Computed values

With r2SCAN+U, we obtain for CaFe4O6 (space group Cmcm) a bulk-to-shear modulus ratio of 2.36, a longitudinal wave velocity of 7.18 km/s, a transverse wave speed cT of 3.74 km/s, an average sound velocity of 4.19 km/s, a Debye temperature θD of 567 K and a glass limit of κ_lat of 1.7 W/(m·K).
Calculations on CuO (space group Cmce) with GGA-PBEsol yield an average volume per atom of 10.1 Å³ per atom. When CuO (C2/c) is measured, the volume is 10.13 Å³/atom (diffraction).
Calculations on Mg2Al (space group Cmcm) with r2SCAN meta-GGA yield a CIE L* of 94, an a* coordinate in CIELAB color space of 0.00, a b* value of -1 and a chroma (C*ab) of 1.
With HSE06 hybrid DFT, we obtain for the trigonal BaInGaF6 (11-22) surface (space group P3m1) (terminated by F over a half-occupied layer of F and GaF, from the bulk band edges) a VBM depth below vacuum of 5.83 eV.